Calculated properties

| Compound | Space group | System | expt. | Functional | Remark | Result |
|---|---|---|---|---|---|---|
| Ta$_2$IrPd$_6$ | C2/m, No. 12 | - | - | DFT-r2SCAN | - | states at the Fermi level per eV per atom of its element (Ta 5d) 0.70; states at the Fermi level per eV per atom of its element (Ir 5d) 0.53; states at the Fermi level per eV per atom of its element (Pd 4d) 0.30 |
| LiMoO$_2$ | P-1, No. 2 | temperature: 900, bands: hse06, carriers: holes, doping: 19 | - | AMSET without the carriers' screening of phonons (r2SCAN's bands fitted to HSE06's, with spin-orbit coupling) | - | Seebeck coefficient with 10¹⁹ holes per cm³ at 900 K by AMSET 637 μV/K; peak power factor with holes at 900 K by AMSET 6.1 μW/(cm K²); peak power factor with holes at 900 K by AMSET along the best axis 17.5 μW/(cm K²); ratio of the best axis's peak power factor with holes at 900 K by AMSET to the worst axis's at that doping 68.2; peak figure of merit with holes at 900 K for an assumed lattice 0.49 |
| MnCo$_4$Cd$_2$In | Pmmm, No. 47 | same cell size and shape as MnCo$_4$Al$_2$In | - | DFT-r2SCAN | doubtful; without LO-TO splitting | top optical phonon 325 cm-1 |
| Ag$_2$InBSe$_4$ | I-4, No. 82 | - | - | DFT-PBEsol | - | bulk modulus 66 GPa |
| Ba3Ti2O7 | I4/mmm | - | - | r2SCAN+U+rVV10 | - | mean surface energy of the equilibrium shape 0.89 J/m²; share of the equilibrium shape on its main form of face 51 %; flatness of the equilibrium shape 1.89; elongation of the equilibrium shape 1; sphericity of the equilibrium shape 0.82; formation energy of a 5 nm particle -3.264 eV per atom |
| Li$_2$AgAuO$_2$ | Fmmm, No. 69 | - | - | HSEsol | - | theoretical least direct gap 2.94 eV; density 7.50 g/cm³; energy above competing phases 84 meV/atom |
| rhombohedral potassium metaniobate | - | - | KNbO3 (Amm2): electronic permittivity 4.69, refractive index 2.3, size of the birefringence 0.1478 (single crystal) | DFT-r2SCAN | - | lowest optical phonon at the zone centre (negative if imaginary) 185.3 cm⁻¹; mean electronic relative permittivity 4.877; long-wavelength refractive index (mean over directions) 2.208; birefringence (extraordinary less ordinary index) -0.097 |
| Na2Mn2Si2O7 | P21/c | - | Na2Mn2Si2O7 (phase not stated): Néel temperature 26 K | r2SCAN+U | - | Neel temperature 19 K; mean field temperature 71 K; Curie Weiss temperature -69 K; magnon bandwidth 8.0 meV; fastest magnon speed 2.9 km/s |
| Li$_5$SbS$_4$Cl$_2$ | Amm2, No. 38 | - | - | DFT-r2SCAN | - | volume 20.0 Å³/atom |
| C24H18N4 | P-1 | - | volume 10.12 Å³/atom (293 K, diffraction) | r2SCAN+rVV10 | - | volume 9.4 Å³/atom |
| Hf$_2$NbRu$_5$B$_2$ | P4/mbm, No. 127 | - | - | DFT-r2SCAN | - | bulk modulus 266 GPa |
| Ir$_5$B$_4$ | P6$_3$/mmc, No. 194 | - | Ir5B4 (I41/a): bulk modulus 310 GPa (powder, synchrotron XRD in diamond anvil cell) | DFT-r2SCAN | - | highest mode slope 2.4 cm-1/GPa; highest mode Gruneisen parameter 1.39; least Gruneisen parameter of modes from 50 cm-1 1.38; bulk modulus 315 GPa |
| KHf$_2$Te$_4$ | C2/m, No. 12 | - | - | r2SCAN+rVV10 | - | band centre from the Fermi level (filled shells, Te 5p) -3.43 eV |
| CaSb$_2$Te$_4$ | R-3m, No. 166 | mobile electrons | - | r2SCAN + SOC | The undoped crystal's own electrons and holes change the coefficient by 10 μV/K or more up to 10¹⁸ per cm³ at 600 K and up to 10¹⁹ at 900 K, and the second set's often at heavier doping and lower temperature too. Those values hang on the gap, and on giving electrons and holes the same relaxation time. r2SCAN usually makes a gap too narrow. HSE06 gives these bands a gap of 0.53 eV | highest power factor over relaxation time (with a coefficient of at least 100 microvolt per K, 300 K) 2.2 ×10¹⁰ W/(m K² s) |
| Hf$_6$Al$_3$CN$_2$ | C2/m, No. 12 | - | - | DFT-HSE06 | - | volume 16.0 Å³/atom |
| Cs2HgBr3Cl | Immm | - | - | r2SCAN+rVV10 | - | mean electron mass 0.56 m_e |
| Nb$_8$In | I4/mmm, No. 139 | - | - | DFT-r2SCAN | - | shear modulus 36.2 GPa; Young's modulus 101 GPa; Poisson ratio 0.40; density 8.58 g/cm³; hydrostatic bulk modulus 164 GPa; universal anisotropy index 0.97 |
| cubic KHgF$_3$(110)/hexagonal boron nitride (0001) junction | - | - | - | r2SCAN+rVV10 with HSE06 band edges | - | valence offset (film less substrate) -0.70 eV; conduction offset (film less substrate) -4.05 eV |
| HfGe | I4$_1$/amd, No. 141 | (112) facet | - | DFT-r2SCAN | - | work function 4.20 eV |
| Ca$_2$Fe$_3$Sb(PO$_4$)$_6$ | R3, No. 146 | - | - | r2SCAN+U shifted to the HSE06 gap | - | refractive index at 589 nm (across c) 1.73; refractive index at 589 nm (along c) 1.75 |
| cubic YPt$_2$(110)/hexagonal aluminum nitride (11-20) | - | - | - | r2SCAN+rVV10 | this method failed a lab check: work of separation | work of separation 2.18 J/m² |
| BaSn3O4 | P-62c | - | - | r2SCANh | - | theoretical band gap 2.71 eV |
| PbNi$_2$F$_9$ | C2, No. 5 | - | - | r2SCAN+U | - | nearest neighbours (Ni–F) 1.80 Å; nearest neighbours (Pb–F) 2.07 Å |
| Ag$_2$CdSiSSe$_3$ | Cm, No. 8 | - | - | MACE-MPA-0 (machine-learned potential) | - | energy of formation -0.39 eV/atom |
| KNaS | Pnma, No. 62 | P-on-S substitution | - | r2SCAN with HSE06 band edges | - | zero phonon line (hole capture at charge -1) 2.09 eV; relaxation energy (hole capture at charge -1) 0.57 eV; mean phonon energy (hole capture at charge -1) 27 meV; lower bound on the Huang Rhys factor (hole capture at charge -1) 21.4; classical barrier to nonradiative capture (hole capture at charge -1) 1.01 eV; emission peak if radiative (hole capture at charge -1) 1.52 eV |
| Zr$_2$PtS$_4$Se$_2$ | P3m1, No. 156 | - | - | HSE06+D3(BJ) | - | lowest optical phonon at the zone centre (negative if imaginary) 31.06 cm⁻¹ |
| LiAlP$_2$S$_6$ | P-31c, No. 163 | - | - | HSE06+D3 | - | theoretical least direct gap 3.73 eV; density 2.58 g/cm³; energy above competing phases -27 meV/atom |
| C$_6$H$_{12}$MnN$_8$O$_4$ | P-1, No. 2 | - | - | r2SCAN+rVV10 | - | electron density of states mass 3.6 m_e; effective density of conduction states at 300 K 1.7e+20 per cm³; distance to the next conduction band of its spin 0.09 eV; hole mass 9.2 m_e; hole density of states mass 5.6 m_e; effective density of valence states at 300 K 3.3e+20 per cm³ |
| ZrOTe | P4/nmm, No. 129 | O vacancy defect, at the allowed chemical potentials that minimize its formation energy | - | r2SCAN+rVV10 with HSE06 band edges | further charges may be stable | formation energy with Fermi level at valence band top (charge 0) 0.26 eV |
| BAsO4 | F-43m | on the lattice of BNbO4 | - | DFT-HSE06 | - | theoretical band gap 3.50 eV |
| Sc$_2$InAlN$_4$ | P4mm, No. 99 | - | - | MGGAC | - | hole mass (harmonic mean over directions) 0.614 m_e |
| α-trisilicon tetranitride | - | Mg-on-Si substitution | - | the study of a defect (r2SCAN, against HSE06's band edges, with one trapped carrier's self-interaction removed) | - | defect's formation energy in mid-gap, under the growth that favours it 1.94 eV |